Computed values

When ScPtAu$_2$ intermetallic (P4/mmm) is calculated with AM05 (remark: doubtful: it includes the strain energy of another functional's geometry), the heat of formation is -0.6 eV per atom. When TaNi$_{14}$Ga intermetallic (P4/mmm) is calculated with r²SCAN, the heat of formation is -0.1 eV per atom. We ran r²SCAN+rVV10 on Rb2PtH2 (I4/mmm) and found that its heat of formation is -0.3 eV per atom. We ran r²SCAN+D3(BJ) on MgCdPb$_2$O$_4$ (magnesium cadmium lead oxide) (Pmm2) and found that its heat of formation is -1.5 eV per atom. When AcSrAsSe (R3m) is calculated with r²SCAN+rVV10, the heat of formation is -2.0 eV per atom. We ran r²SCAN on Ti6C2O2N (C2/m) and found that its heat of formation is -1.8 eV per atom. When SrInSn2 (P4/mmm) is calculated with r²SCAN, the heat of formation is -0.3 eV per atom. We ran r²SCAN on InGa2AlP4 (I-4) and found that its heat of formation is -0.5 eV per atom. We ran r²SCAN+U on K$_2$NiO$_2$ (potassium nickel oxide) (I4/mmm) and found that its heat of formation is -1.3 eV per atom. We ran r²SCAN on GdCo$_3$ intermetallic (R$\bar{3}$m) and found that its heat of formation is -0.1 eV per atom. When BiSeI (C2/m) is calculated with rev-vdW-DF2, the heat of formation is -0.6 eV per atom. In experiments on BiSeI (Pnma), the formation enthalpy is -0.3538 eV/atom (powder, 298 K, EMF with an ionic-liquid electrolyte). When SrMg$_3$Rh intermetallic (P2$_1$/m) is calculated with r²SCAN, the heat of formation is -0.2 eV per atom. When Ni$_6$Ga$_2$B (nickel gallium boride) (Fm$\bar{3}$m) is calculated with r²SCAN, the heat of formation is -0.3 eV per atom. When Y$_2$CuGa$_3$ intermetallic (P3m1) is calculated with r²SCAN, the heat of formation is -0.7 eV per atom. We ran HSE06 on Pd$_2$Pt$_2$NiCu$_3$ intermetallic (P4mm) (superlattice with 1/1 periodicity) (remark: doubtful: it includes the strain energy of another functional's geometry) and found that its heat of formation is -0.2 eV per atom. When trigonal Bi2Cd2KNa (P-3m1, No. 164) is calculated with WC (remark: doubtful: it includes the strain energy of another functional's geometry), the heat of formation is -0.3 eV per atom.